Within r2SCAN+rVV10, Np₂TlRb₃Te₆ (C2/m, No. 12) is found to have an energy above the convex hull of 39 meV per atom, a cohesive energy of the solid of 3.62 eV atom⁻¹, a total DOS at the Fermi energy of 0.26 per eV per atom, a bare Sommerfeld coefficient of 7.3 mJ/(mol K²), a mass density of 6.07 g/cm³ and a DFT+SOC formation energy of -1.117 eV atom⁻¹. Within DFT (r2SCAN), GaRhNiLaSb (P4/nmm, No. 129) is found to have an energy above the convex hull of 101 meV per atom, a cohesive energy of the solid of 4.69 eV atom⁻¹, a total DOS at the Fermi energy of 0.60 per eV per atom, a bare Sommerfeld coefficient of 7.05 mJ/(mol K²), a mass density of 8.48 g/cm³ and a DFT+SOC formation energy of -0.807 eV atom⁻¹. Within DFT (r2SCAN), Ga₃Zn₄PdBa₂ (P4̄m2, No. 115) is found to have an energy above the convex hull of 63 meV per atom, a cohesive energy of the solid of 2.66 eV atom⁻¹, a total DOS at the Fermi energy of 0.45 per eV per atom, a bare Sommerfeld coefficient of 10.5 mJ/(mol K²) and a mass density of 6.52 g/cm³. SnPdTe₄ (P2/m, No. 10) was studied in r2SCAN+rVV10, where its energy above the convex hull equals 23 meV per atom, its cohesive energy of the solid equals 3.24 eV atom⁻¹, its total DOS at the Fermi energy equals 0.42 per eV per atom, its bare Sommerfeld coefficient equals 6.00 mJ/(mol K²), its mass density equals 7.44 g/cm³ and its DFT+SOC formation energy equals -0.246 eV atom⁻¹. Within DFT (r2SCAN), Ag4GaAl8 (Pm) is found to have an energy above the convex hull of 97 meV per atom, a cohesive energy of the solid of 3.24 eV atom⁻¹, a total DOS at the Fermi energy of 0.29 per eV per atom, a bare Sommerfeld coefficient of 8.8 mJ/(mol K²) and a mass density of 5.40 g/cm³. Ru₂MgBa₃O₉ (P3̄m1, No. 164) was studied in DFT (r2SCAN), where its heat capacity at constant volume (50 K) equals 50 J/(mol K), its heat capacity at constant volume (100 K) equals 134 J/(mol K), its heat capacity at constant volume (200 K) equals 248 J/(mol K), its heat capacity at constant volume (298 K) equals 302 J/(mol K), its heat capacity at constant volume (600 K) equals 352 J/(mol K) and its heat capacity at constant volume (1000 K) equals 366 J/(mol K). Within DFT (r2SCAN), V12Co (R-3m) is found to have an energy above the convex hull of 101 meV per atom, a cohesive energy of the solid of 4.62 eV atom⁻¹, a total DOS at the Fermi energy of 0.81 per eV per atom, a bare Sommerfeld coefficient of 24.8 mJ/(mol K²) and a mass density of 6.36 g/cm³. Within DFT (r2SCAN), CuPtBa (P6̄m2, No. 187) is found to have an energy above the convex hull of 82 meV per atom, a cohesive energy of the solid of 4.38 eV atom⁻¹, a total DOS at the Fermi energy of 0.35 per eV per atom, a bare Sommerfeld coefficient of 2.49 mJ/(mol K²), a mass density of 8.88 g/cm³ and a DFT+SOC formation energy of -0.478 eV atom⁻¹. tin(II) oxide carbodiimide (Sn2O(CN2)) (Pccn, No. 56) was studied in DFT (r2SCAN), where its S_vib(50 K) equals 21.0 J/(mol K), its S_vib(100 K) equals 54.0 J/(mol K), its S_vib(200 K) equals 109.2 J/(mol K), its S_vib(298 K) equals 151.2 J/(mol K), its S_vib(600 K) equals 237.0 J/(mol K) and its S_vib(1000 K) equals 306.6 J/(mol K). HfCuBi₂S₅ (Cmc2₁, No. 36) was studied in r2SCAN+rVV10, where its energy above the convex hull equals 73 meV per atom, its cohesive energy of the solid equals 4.26 eV atom⁻¹, its total DOS at the Fermi energy equals 0.20 per eV per atom, its bare Sommerfeld coefficient equals 4.14 mJ/(mol K²), its mass density equals 7.04 g/cm³ and its DFT+SOC formation energy equals -0.757 eV atom⁻¹. Sc4RuZnGa2 (R-3m) was studied in DFT (r2SCAN), where its energy above the convex hull equals 7 meV per atom, its cohesive energy of the solid equals 4.32 eV atom⁻¹, its total DOS at the Fermi energy equals 0.44 per eV per atom, its bare Sommerfeld coefficient equals 8.24 mJ/(mol K²) and its mass density equals 5.64 g/cm³. Within DFT (r2SCAN), Zn₆PtMg₂ (P3̄m1, No. 164) is found to have an energy above the convex hull of 77 meV per atom, a cohesive energy of the solid of 2.24 eV atom⁻¹, a total DOS at the Fermi energy of 0.32 per eV per atom, a bare Sommerfeld coefficient of 6.75 mJ/(mol K²), a mass density of 7.28 g/cm³ and a DFT+SOC formation energy of -0.245 eV atom⁻¹. Within DFT (r2SCAN), Sn₆InNi₄ (I4̄2m, No. 121) is found to have an energy above the convex hull of 135 meV per atom, a cohesive energy of the solid of 3.72 eV atom⁻¹, a total DOS at the Fermi energy of 0.53 per eV per atom, a bare Sommerfeld coefficient of 13.8 mJ/(mol K²), a mass density of 8.22 g/cm³ and a DFT+SOC formation energy of -0.030 eV atom⁻¹. Within DFT (r2SCAN), Sn₂Co₂Y (P2₁/m, No. 11) is found to have an energy above the convex hull of 161 meV per atom, a cohesive energy of the solid of 4.24 eV atom⁻¹, a total DOS at the Fermi energy of 0.49 per eV per atom, a bare Sommerfeld coefficient of 5.80 mJ/(mol K²), a mass density of 7.64 g/cm³ and a DFT+SOC formation energy of -0.222 eV atom⁻¹. Al₂TbSi₂ (P3̄m1, No. 164) was studied in DFT (r2SCAN), where its energy above the convex hull equals 0.0 meV per atom, its total DOS at the Fermi energy equals 0.31 per eV per atom, its bare Sommerfeld coefficient equals 3.65 mJ/(mol K²) and its mass density equals 4.46 g/cm³. As measured, RhPb (P6/mmm) has a formation enthalpy of -33 kJ/mol, or -0.171 eV/atom (high-temperature direct synthesis calorimetry). Within DFT (r2SCAN), RhPb (P6/mmm) is found to have an energy above the convex hull of 9 meV per atom, a cohesive energy of the solid of 4.28 eV atom⁻¹, a total DOS at the Fermi energy of 0.32 per eV per atom, a bare Sommerfeld coefficient of 1.52 mJ/(mol K²), a mass density of 12.29 g/cm³ and a DFT+SOC formation energy of -0.116 eV atom⁻¹. Within DFT (r2SCAN), ordered Ta₀.₇₅Nb₀.₂₅As (C2, No. 5) is found to have an orientation-averaged linear thermal expansion coefficient αL(300 K) of 6.117 ppm/K, a mode-averaged Grüneisen parameter at T = 300 K of 1.522, a Cp (300 K) of 46.64 J/(mol K) and an absolute entropy at 298.15 K of 59.46 J/(mol K). NiCoPdMoGe₂ (P4mm, No. 99) (1 + 1 superlattice) was studied in PBEsol+DMFT, where its electronic specific heat coefficient equals 13.866 mJ/(mol K²). Within PBEsol+DMFT, Sc2Co3Cu4 (Fmmm) is found to have an electronic specific heat coefficient of 58.590 mJ/(mol K²). In experiments on Mn2B (phase not stated), the band gap is 0 eV (a metal, no gap) and the Sommerfeld coefficient is 13.761 mJ/(mol K²). Within PBEsol+DMFT at 300 K with a fixed double counting, paramagnetic, CuAl2-type dimanganese boride (double counting: fixed, bands: pbesol, kelvin: 300) is found to have a DMFT spectral gap in the paramagnetic state of 0.0 eV, a DMFT mass enhancement of 1.77, a γ per formula unit (DMFT) of 10.4 mJ/(mol K²), a largest screened local moment along one axis from paramagnetic DMFT of 0.36 μB and a largest equal-time local moment ⟨m_z²⟩^(1/2) from dynamical mean-field theory (DMFT) of 2.08 μB. TiTaMn2 (P4/mmm) was studied in DFT (r2SCAN), where its energy above the convex hull equals 9 meV per atom, its cohesive energy of the solid equals 4.90 eV atom⁻¹, its total DOS at the Fermi energy equals 0.54 per eV per atom, its bare Sommerfeld coefficient equals 5.08 mJ/(mol K²), its mass density equals 10.29 g/cm³ and its DFT+SOC formation energy equals -0.130 eV atom⁻¹. Within DFT (r2SCAN), PtGeBi (P213) is found to have an energy above the convex hull of 86 meV per atom, a cohesive energy of the solid of 4.19 eV atom⁻¹, a total DOS at the Fermi energy of 0.43 per eV per atom, a bare Sommerfeld coefficient of 3.06 mJ/(mol K²), a mass density of 12.07 g/cm³ and a DFT+SOC formation energy of -0.209 eV atom⁻¹. Within PBEsol+DMFT, CoHfGe (Pnma, No. 62) (+2.4% biaxial strain in the (001) plane) is found to have an electronic specific heat coefficient of 7.263 mJ/(mol K²). MoIr5 (P-62m) was studied in DFT (r2SCAN), where its energy above the convex hull equals 38 meV per atom, its cohesive energy of the solid equals 7.08 eV atom⁻¹, its total DOS at the Fermi energy equals 0.68 per eV per atom, its bare Sommerfeld coefficient equals 9.66 mJ/(mol K²), its mass density equals 20.38 g/cm³ and its DFT+SOC formation energy equals -0.197 eV atom⁻¹.